First-principles data

Crystal; Symmetry; System; Functional; Remark; Result; expt.
MoAl₄C₃; P1̄; -; DFT-r2SCAN; -; volume per atom 14.0 Å^3/atom; -
Pt₂TeSe₃; C2/m; electron carriers; r2SCAN + SOC; The undoped crystal's own electrons and holes change the coefficient by 10 μV/K or more up to 10¹⁹ per cm³ at 300 K, up to 10²⁰ at 600 K and up to 10²⁰ at 900 K, and the second set's often at heavier doping and lower temperature too. Those values hang on the gap, and on giving electrons and holes the same relaxation time. r2SCAN usually makes a gap too narrow. HSE06 gives these bands a gap of 0.30 eV; maximum power factor divided by relaxation time at 300 K with a Seebeck coefficient magnitude of at least 100 μV/K 11 ×10¹⁰ W/(m K² s); -
CsCoCl3; P63/mmc; -; r2SCAN+U+rVV10 shifted to the HSE06 gap; -; "refractive index n (λ → ∞) 1.75; ε∞ 3.07; refractive index at a wavelength of 589 nm 1.78; long-wavelength Δn 0.024; optical birefringence at 589 nm 0.026; Abbe's number 43"; refractive index 1.696 (at 589 nm, in the basal plane, grain immersion in white light)
PrTbO₂Br₂; P4mm; -; r2SCAN+rVV10; 4f levels left out; "distance to the convex hull 17 meV/atom; ρ 6.64 g cm⁻³"; -
K₂Be₂Si₆O₁₅; Cmc2₁; -; DFT-r2SCAN; -; "electron polaron coupling constant α 2.78; electron polaron binding energy 190 meV; polaron mass for electrons 0.96 m0; Frohlich coupling strength for holes 7.40; average energy of the polar longitudinal-optic modes 66 meV"; -
pyrite-type CuS₂; -; spin-orbit: if heavy; anisotropic Eliashberg theory in r2SCAN; -; r2SCAN superconducting critical temperature from the anisotropic Eliashberg equations with any spin–orbit coupling (SOC) correction applied 1.6 K; -
a-Al₂O₃; -; aluminum-site ytterbium; DFT-HSE06; "this method failed its lab check; a learned potential made the glass"; "SD of the (+1/0) level above EV over sites 0.34 eV; SD of the (0/-1) level above EV over sites 0.35 eV"; -
(N₂H₆)(HPO₃F)₂; C2/c; -; r2SCAN+rVV10; -; "average QTAIM charge of N -0.85 e; average QTAIM charge of H 0.58 e; average QTAIM charge of P 3.90 e; average QTAIM charge of O -1.51 e; average QTAIM charge of F -0.84 e"; -
Sr₁₀FeRu₄O₂₀; I4/m; at 300 kelvin; r2SCAN+U; -; "median phonon mean free path for heat conduction 25 nm; median group velocity vg of the heat carriers 3.2 km/s; median phonon scattering time for heat-carrying modes 7.1 ps"; -
Bi₃ScO₇; C222₁; -; DFT-HSE06; -; "computed Eg^dir 0.32 eV; computed Eg (with SOC) 0.12 eV; computed lowest direct bandgap including spin-orbit interaction 0.32 eV"; -
Ca2Ru2Si2C; C2/m; -; DFT-r2SCAN; -; "ruthenium 4d occupation number per atom 7.5; occupied Ru 4d band centre relative to EF -3.10 eV; silicon 3p occupation number per atom 3.1; occupied Si 3p band centre relative to EF -3.08 eV; carbon 2p occupation number per atom 3.2; occupied C 2p band centre relative to EF -4.16 eV"; -
δ-Sb₂Te; -; dilute Si impurity; r2SCAN+rVV10; it replaces Sb; "ΔH_soln (at solute saturation) 0.54 eV; volume change -12.6 Å³ per solute atom"; -
Mg2In3GaO8; R-3m; -3.6% biaxial strain in the (11-20) plane; DFT-PBEsol; -; "lowest ω_opt(Γ) (< 0 if imaginary) 78.92 cm^-1; average ε∞ 3.975; zero-frequency electronic refractive index (directional average) 1.994"; -
TiCoNi; P3̄m1; -; DFT-r2SCAN; -; energy span of the magnon dispersion 298 meV; -
K₂SnF₈; C2/m; -; DFT-r2SCAN; -; "average QTAIM charge of K 0.92 e; average QTAIM charge of Sn 2.82 e; average QTAIM charge of F -0.58 e"; -
CaCdZnTe₂Se; C2; -; DFT-PBEsol; -; lowest ω_opt(Γ) (< 0 if imaginary) 21.96 cm^-1; -
CuGaOS; P2₁/c; oxygen-site nitrogen; r2SCAN with HSE06 band edges; -; "(0/-) CTL above the VBM 0.13 eV; (0/-) CTL below the CBM 1.21 eV"; -
A15 V₃Au; -; -0.75% equibiaxial strain in (111); DFT-PBEsol; -; volume per atom 13.8 Å^3/atom; unstrained V3Au (Pm-3m): volume 15.57 Å³/atom (diffraction)
Sn₅As₄P; I4/mmm; -; DFT-r2SCAN; doubtful; electronic density of states near the Fermi level (within about 0.2 eV) 0.394 states/eV per atom; -
Tl₅Sn₃Cl₁₂; P6̄2m; -; r2SCAN+rVV10; -; "shortest Sn–Cl bond length 2.74 Å; shortest Tl–Cl bond length 3.10 Å"; -
InAl₇N₈; Cm; nitrogen-site carbon, Wyckoff 2a, (x, y, z) = (0.28, 0, 0.67), μi fixed by the compound's decomposition products; r2SCAN with HSE06 band edges; -; "formation energy (charge +3, Fermi level at VBM) 3.60 eV; formation energy (charge +2, Fermi level at VBM) 4.13 eV; formation energy (charge +1, Fermi level at VBM) 3.85 eV; formation energy (charge 0, Fermi level at VBM) 4.44 eV; formation energy (charge -1, Fermi level at VBM) 6.21 eV"; -
a-Te-S-As (45 at.% S and 5 at.% As, balance Te); -; -; r2SCAN+rVV10; "a learned potential made the glass; this method failed its lab check; its conductivities tend to be low"; "κAF at 300 K 0.138 W/mK; α(300 K) 0.111 mm²/s"; -
Sr₂N₂Br; C2/c; -; DFT-r2SCAN; -; energy separation to the next valence band of the same spin 0.00 eV; -
CsPbCl₃; I4/mcm; in the unit cell of CsPbBr₃; DFT-r2SCAN; -; computed electronic band gap 2.87 eV; -